First-principles data

| crystal | symmetry | method | spherically averaged electron mobility μ_n (300 K) [cm²/(V s)] | hole mobility μ_h at 300 K (averaged over directions) [cm²/(V s)] | experimental value |
|---|---|---|---|---|---|
| ZnTe | F-43m | PBEsol on HSE06 bands + SOC | 1230 | 143.8 | electron mobility 340 cm²/(V s) (298 K), hole mobility 100 cm²/(V s) (zinc blende, approximate) |